First-principles data

| crystal | space group | case | theory | calculated energy gap [eV] | expt. |
|---|---|---|---|---|---|
| Mg2SnGeO6 | R3 | - | B1WC | 4.8 | - |
| BaPbI4 | C2/m | - | HSE06 | 3.4 | - |
| Pd13Se2 | P-1 | - | r2SCAN | 0.0 | - |
| Pb2MgZn7Sn2O8 | P1 | non-spin-polarized | r²SCAN+rVV10 | 0.0 | - |
| RuAl12 | Im-3 | - | HSE06 | 0.0 | - |
| palmierite-type barium orthovanadate | - | (0001) in-plane biaxial strain of -1% | GW (G0W0 from r²SCAN) | 6.3 | unstrained Ba3V2O8 (R-3m): optical gap 3.57 eV (powder, diffuse reflectance edge) |
| TaWV2S8 | P3m1 | - | HSE06+D3(BJ) | 0.0 | - |
| Co5PdPt2 | R3m | constrained to the Co5PdNi2 lattice | r2SCAN | 0.0 | - |
| rock-salt HfC | Fm-3m | +1% biaxial strain in the (111) plane | PBEsol | 0.0 | - |
| Cs9MgAs8Cl7 | P-42m | start: HSE06 | GW (G0W0 from HSE06) | 2.9 | - |
| InAl2C | P63/mmc | at 4 GPa | PBEsol+D3(BJ) | 0.0 | - |
| thallium(I) orthoborate | P63/m | - | HISS | 2.4 | - |
| Li2O | Fm-3m | +6.75% shear strain between [001] and [110] | HSE06 | 6.6 | unstrained Li2O (Fm-3m): optical gap 6.6 eV (optical absorption) |
| CsBaIrH6 | F-43m | - | vdW-DF | 2.8 | - |
| AgInSn | Ima2 | - | HSE06 | 0.0 | - |
| Mn6GePo4 | P4/n | - | r²SCAN+rVV10 | 0.4 | - |
| Li2LaBiSe4 | P2/m | - | HSE06 | 2.0 | - |
| ZrTiS4 | P-1 | - | HSE06 | 1.1 | - |
| Sc2S2Te | Immm | +3% biaxial strain in the (001) plane, other dimensions held | GW (G0W0 from r²SCAN) | 2.4 | - |
| CaZnPH | R-3m | - | SOGGA11 | 0.8 | - |
| MgZnPo2 | I-42d | - | HSE06 | 1.2 | - |
| SrTiO3 | R3c | - | MS-B86bl | 2.2 | SrTiO3 (cubic perovskite, Pm-3m): band gap 3.2 eV |
| Na16Tl4GeTe12 | I23 | - | HSE06 | 1.1 | - |
| Co2Pd6Ni(100) slab | Fmmm | 5.7 Å slab | HSE06 | 0.0 | - |